Calculated properties

With r2SCAN, we obtain for the (101) surface of BaNiSn2Ge [I4mm] (ending in half a plane of Ba over Sn and Ge) a WF of 2.64 eV.
With PET-OMAD-S (machine-learned potential), we obtain for Sb4S5Te [C2/m, no. 12] (remark: without LO-TO splitting) a top zone-centre optical mode of 328 1/cm.
Calculations on the Br self-interstitial in RbSbBrF3 [P-1, no. 2] with r2SCAN with HSE06 band edges yield a number of singly occupied orbitals in the +1 charge state of 0.00, a number of singly occupied orbitals in the 0 charge state of 1 and a number of singly occupied orbitals in the -1 charge state of 0.00.
Calculations on Ga3AlP4 [P-43m, no. 215] with r2SCAN (remark: without LO-TO splitting) yield a top zone-centre optical mode of 434 1/cm.
With r2SCAN+rVV10, we obtain for Pb3BrCl5 [C2/m] a Cl 3p-band center vs. VBM (occupied states) of -2.03 eV.
Calculations on LiBi2RuO6 [P21/c, no. 14] with r2SCAN shifted to the HSE06 gap yield a calculated blueshift of the absorption onset from the bandgap of 0.09 eV, an energy at which direct absorption first reaches 10 per micrometre of 1.86 eV, an α at 589 nm (direct transitions only) of 28 per μm and a η_max of an ideal 0.5 μm thick solar cell (direct transitions only) of 28.1 %.
Calculations on a film of cubic PbSe(111) on hexagonal Li3P(10-10) with r2SCAN+rVV10 yield a W_sep of 0.70 J/m^2, a shortest interfacial contact distance of 2.59 angstrom and an interface dipole Δ of 1.23 eV.
With r2SCAN, we obtain for RhO (rhodium monoxide) [P42/mmc, no. 131] a Fermi-level DOS projected onto Rh 4d orbitals (per eV per Rh atom) of 0.92 and a Fermi-level DOS projected onto O 2p orbitals (per eV per O atom) of 0.21.
With HSE06, we obtain for Fr2AgGaF6 [Fm-3m, no. 225] ((111) plane strained biaxially by +0.75%) a lowest q = 0 optical phonon frequency ν_opt (minus sign if imaginary) of 55.47 1/cm.
Calculations on ZrZnSi [Pnma, no. 62] with r2SCAN yield an elastic constant C44 of 82.1 GPa, an elastic constant C55 of 95.6 GPa and an elastic constant C66 of 106 GPa.
Calculations on Ba4BiTe2Br [I4/mmm, no. 139] with B1WC yield a calculated band-gap energy of 1.14 eV.
Calculations on Sr2La2Cr3MoO12 [C2/m, no. 12] with r2SCAN+U yield a hydrostatic pressure coefficient of the energy gap of -12.4 meV/GPa, a calculated derivative of the band gap with respect to ln V of 2.27 eV, a calculated hydrostatic deformation potential of the lowest direct gap (dE/d ln V) of 1.82 eV, a fractional change in magnetic moment per fractional change in volume of 0.32 and a bulk modulus B of 182 GPa.
With MACE-MPA-0 (machine-learned potential), we obtain for the (010) surface of La2ZnTiO6 [P21/c] (5.6 Å film) a surface energy σ of 0.84 J/m^2.
In the lab, Zn2SiO4 (Imma) shows a refractive index of 1.77 (beta (modified spinel), at 589 nm, greatest principal value). In the lab, Zn2SiO4 (willemite, R-3) shows a size of the birefringence of 0.03 (at 589 nm). With r2SCAN shifted to the HSE06 gap, we obtain for zinc silicate-V [Imma, no. 74] a RI (long-wavelength limit) of 1.83, an electronic dielectric constant of 3.33, a real part of the complex refractive index at 589 nm of 1.85, a long-wavelength refractive-index anisotropy of 0.017, a birefringence Δn at 589 nm of 0.019 and a V_d of 56.
Calculations on the Ga self-interstitial in cubic gallium antimonide with r2SCAN+rVV10 with HSE06 band edges yield a transition level ε(0/1+) measured from the VBM of 0.87 eV and a transition level ε(0/1+) measured down from the CBM of 0.00 eV.
With r2SCAN, we obtain for PdIrTeO6 [P-31c, no. 163] a number of 5p electrons per tellurium atom in filled states of 1.3, a centre of gravity of the occupied Te 5p states with respect to the Fermi energy of -7.20 eV, a number of 2p electrons per oxygen atom in filled states of 4.9 and a centre of gravity of the occupied O 2p states with respect to the Fermi energy of -4.65 eV.
With r2SCAN, we obtain for Li3CdSi [Cmcm, no. 63] an ε_2 at 0.5 eV excluding the intraband (Drude) term of 11, an ε_2 at 0.75 eV excluding the intraband (Drude) term of 13, an ε_2 at 1 eV excluding the intraband (Drude) term of 13, an ε_2 at 1.25 eV excluding the intraband (Drude) term of 13, an ε_2 at 1.5 eV excluding the intraband (Drude) term of 9.4 and an ε_2 at 2 eV excluding the intraband (Drude) term of 7.3.
With r2SCAN+rVV10, we obtain for GeIrSe4 [C2/m] a bulk modulus B of 50 GPa.
When NbAu2 (P6/mmm) is measured, the volume is 16.69 Å³/atom (diffraction). With WC, we obtain for NbAu2 [Immm, no. 71] an atomic volume of 17.1 Å^3/atom.
Calculations on Mn at infinite dilution in ThRhGa [P-62m, no. 189] with r2SCAN (remark: it replaces Rh) yield an enthalpy of solution at saturation of 0.22 eV, a volume change of 1.3 Å³ per solute atom and a magnetic moment of the solute atom of 3.4 μ_B.
With r2SCAN, we obtain for SrIrPdAl5 [Imm2, no. 44] a worst-axis ρ_0λ of 21.5 ×10⁻¹⁶ Ω m².
With r2SCAN+rVV10 with HSE06 band edges, we obtain for a tetragonal TaAs(101)/triclinic Fe3Al2Si3(001) stack (remark: this method failed a lab check: a barrier's change between two metals on one substrate) a φ_Bn of 0.84 eV and a φ_Bp of 0.16 eV.
Calculations on GeMoO4 [I41md, no. 109] with r2SCAN+U yield an average molybdenum spin moment with its induced spin polarisation included of 2 μ_B.
Calculations on Ag2SbBr6 [Pnnm, no. 58] with r2SCAN+rVV10 yield an EFG tensor eigenvalue V_zz for Ag of -1.96 ×10²¹ V/m², a (V_xx − V_yy)/V_zz at the Ag site of 0.38, an EFG tensor eigenvalue V_zz for Sb of -1.87 ×10²¹ V/m², a (V_xx − V_yy)/V_zz at the Sb site of 0.44, a Sb quadrupolar coupling magnitude of 24.6 MHz and a highest zero-field quadrupole resonance frequency of the Sb nuclei of 7.13 MHz.
Calculations on Ca2MgSnN [P4/mmm, no. 123] with r2SCAN yield a heat of formation of -0.82 eV/atom.
Calculations on a Ho-for-Y substitution in h-yttrium indium oxide (2a (0, 0, 0), allowed μ_i giving the lowest defect ΔH_f) with r2SCAN with HSE06 band edges (remark: further charges may be stable) yield a formation energy (charge 0, Fermi level at VBM) of 0.12 eV.
With r2SCAN, we obtain for the (120) face of Sc5Rh2In4 [Pbam, no. 55] a surface energy σ of 1.37 J/m^2.
With r2SCAN, we obtain for Ba9Sn3N2 [P-3m1, no. 164] a worst-axis ρ_0λ of 250 ×10⁻¹⁶ Ω m².
Calculations on Ni2Pd [Immm] with r2SCAN (remark: In frozen waves, with the same functional and other k-points, the mode nearest to the one at 249i cm⁻¹ lies at 106, so that frequency is doubtful) yield a bulk modulus of elasticity of 199 GPa.
With r2SCAN+rVV10 with HSE06 band edges, we obtain for a hexagonal MgB2(10-11)/hexagonal MgTe(10-10) stack (remark: this method failed a lab check: a barrier's change between two metals on one substrate) a φ_Bn of 1.36 eV and a φ_Bp of 1.76 eV.
Calculations on Fe5Co4Ge [R-3m] (double counting: fixed, bands: pbesol, kelvin: 600) with PBEsol+DMFT at 600 K with a fixed double counting yield a magnetic-ion contribution to the states at the poorer edge of the DMFT gap (0 if there is no gap or a wide band sets it) of 0.00 % and a site-averaged persistent magnetic moment μ_Fe in DMFT of 2.28 μ_B.
Calculations on CaPtGe3 [I4mm] with r2SCAN yield an average Ca Bader charge of 1.45 e, an average Pt Bader charge of -1.27 e and an average Ge Bader charge of -0.06 e.